Simulation summary

ordered Ge0.25Si0.75 in P-4m2 by DFT-PBEsol (remark: without LO-TO splitting) -> highest-frequency Γ mode without LO–TO splitting 487 cm-1; vs lab value: Ge0.25Si0.75 (diamond-type random alloy, Fd-3m): highest zone-centre phonon 502 cm⁻¹ (film, 300 K, Raman scattering)